Calculated properties

[DFT-HSE06] monoclinic InFeY in C2/m, monoclinic, at 2 GPa (remark: doubtful: it relaxed to a cell whose proportions differ from the given one's by over 8%): mean atomic volume = 22.2 Å^3/atom
[r2SCAN+rVV10] triclinic SrAs2Se4 in P1, triclinic: mean atomic volume = 28.5 Å^3/atom
[DFT-r2SCAN] orthorhombic InLi2 in Cmcm, orthorhombic: mean atomic volume = 18.6 Å^3/atom
[PET-MAD-S 1.6 (machine-learned potential)] monoclinic La4PTe3 in C2/m, monoclinic: mean atomic volume = 32.3 Å^3/atom
[DFT-PBEsol] rhombohedral HfKTe2 in R3m, rhombohedral: mean atomic volume = 29.8 Å^3/atom
[PET-OMAD-S (machine-learned potential)] GaNbO4 in I-4: mean atomic volume = 25.0 Å^3/atom [experiment: GaNbO4 (C2): volume 12.59 Å³/atom (diffraction)]
[DFT-r2SCAN] BaRh2Ga in R-3m: mean atomic volume = 23.8 Å^3/atom
[r2SCAN+U] triclinic Mn2CuSrO5 in P1, triclinic: mean atomic volume = 11.8 Å^3/atom
[r2SCAN+U] monoclinic NpFeSr2O6 in P21/c, monoclinic: mean atomic volume = 13.8 Å^3/atom
[DFT-r2SCAN] hexagonal Pb3Ca5 in P63mc, hexagonal: mean atomic volume = 33.3 Å^3/atom
[vdW-DF-cx] tetragonal ordered Sc0.2Ga0.8N in I-4m2, tetragonal: mean atomic volume = 12.2 Å^3/atom
[AM05] tetragonal AlCd2LiS4 in I-42m, tetragonal: mean atomic volume = 22.4 Å^3/atom
[DFT-r2SCAN] tetragonal Rh4NiLa2Ge3 in P-4m2, tetragonal: mean atomic volume = 18.2 Å^3/atom
[r2SCAN+D3(BJ)] C7H8O2Te in P-1: mean atomic volume = 10.6 Å^3/atom
[CHGNet 0.3.0 (machine-learned potential)] WAs in Pnma, +1% biaxial strain in the (001) plane: mean atomic volume = 16.8 Å^3/atom
[r2SCAN+rVV10] trigonal PaInTlBr6 in P-31c, trigonal: mean atomic volume = 38.6 Å^3/atom
[DFT-r2SCAN] monoclinic Sn4In3 in C2/m, monoclinic: mean atomic volume = 29.2 Å^3/atom
[DFT-r2SCAN] cubic Zn2Ti3N in P4132, cubic: mean atomic volume = 13.2 Å^3/atom
[MACE-MPA-0 (machine-learned potential)] rhombohedral GaTi6C in R-3, rhombohedral: mean atomic volume = 15.4 Å^3/atom
[DFT-r2SCAN] orthorhombic InAl2PtSr3Si2 in Amm2, orthorhombic: mean atomic volume = 23.2 Å^3/atom
[DFT-PBEsol] orthorhombic Fe5V12B2 in Cmmm, orthorhombic: mean atomic volume = 11.3 Å^3/atom
[r2SCAN+rVV10] orthorhombic BiSnAsS in Pmm2, orthorhombic: mean atomic volume = 26.1 Å^3/atom
[r2SCAN+rVV10] monoclinic AuBa6As2 in C2/m, monoclinic: mean atomic volume = 49.5 Å^3/atom
[r2SCAN+rVV10] orthorhombic ScSI in Pmmn, orthorhombic: mean atomic volume = 29.5 Å^3/atom